The element manganese has a first ionization potential of 717 kJ/mol.

The first ionization potential of the iron atom is 762 kJ/mol.

For cobalt, the first ionization potential is 760 kJ/mol.

The first ionization potential of the nickel atom is 737 kJ/mol.

The measured first ionization potential of copper is 745 kJ/mol.

The element zinc has a first ionization potential of 906 kJ/mol.